| formula | symmetry | case | functional | remark | V/N [A^3/atom] | measured |
|---|---|---|---|---|---|---|
| monoclinic BiCrO₃ | - | - | r2SCAN+U | - | 11.9 | volume = 11.77 Å³/atom (80 K, diffraction) |
| Ag₂WBr₆ | R3̄ | under biaxial strain of +0.75% in the (0001) plane | r2SCAN+rVV10 | - | 27.0 | - |
| ZnO | I4/m | - | GGA-PBEsol | - | 14.0 | ZnO (P63mc): volume = 11.90 Å³/atom (293 K, diffraction) |
| Pb₂SnHg₂Te₅ | R3m | - | MACE-MPA-0 (machine-learned potential) | - | 32.3 | - |
| V₆PtGa | Pm3̄ | - | PET-OMat-S (machine-learned potential) | - | 13.8 | - |
| HfS3 | Cmcm | +2% biaxial strain in the (010) plane | PET-MAD-S 1.6+D3(BJ) (machine-learned potential) | - | 21.3 | - |
| Ag2IrCl2F4 | P-1 | - | r²SCAN | - | 17.6 | - |
| Ag₅Cl₂F₃ | C2/m | - | r²SCAN | - | 17.2 | - |
| SiCl2F3I | Cmce | at 2 GPa | r2SCAN+D4+SOC | - | 20.1 | - |
| Ni₂ScGe₂ | I4/mmm | - | r²SCAN | - | 14.9 | - |
| Ba₃Br₂Cl₄ | Amm2 | - | r²SCAN | - | 31.7 | - |
| Ca₂ScRh₇As₃ | I4̄m2 | - | r²SCAN | - | 17.3 | - |
| BaNiZnAs₂ | I4̄m2 | - | r²SCAN | - | 21.2 | - |
| tetragonal PbTiO3 | P4mm | -1% biaxial strain in the (110) plane | DFT-LDA | doubtful: it relaxed to a cell whose proportions differ from the given one's by over 8% | 11.9 | unstrained PbTiO3 (P4mm): volume = 12.63 Å³/atom (diffraction) |
| La₂Rh | R3̄m | - | TM | - | 30.2 | - |
| La₂B₈O₁₅ | P2/c | - | r²SCAN | - | 8.7 | - |
| Rb₂SiF₆ | P6₃mc | - | r²SCAN | - | 15.6 | - |
| h-GaTe | - | - | rev-vdW-DF2 | - | 30.9 | GaTe (C2/m): volume = 29.94 Å³/atom (diffraction) |
| RbBrCl₃ | P1 | - | r2SCAN+rVV10 | - | 31.3 | - |
| Ca₂GaGe | P2₁/m | - | r²SCAN | - | 25.4 | - |
| LaRhPdIn | P3̄m1 | - | r²SCAN | - | 21.6 | - |
| La2SnSe | R-3m | - | r2SCAN+rVV10 | - | 32.0 | - |
| In₂MnZnF₆ | Fm3̄m | under biaxial strain of +2% in the (110) plane | MACE-MPA-0 (machine-learned potential) | - | 15.9 | - |
| Ag₂InGaPo₄ | I4̄ | - | HSE06+D3 | - | 33.8 | - |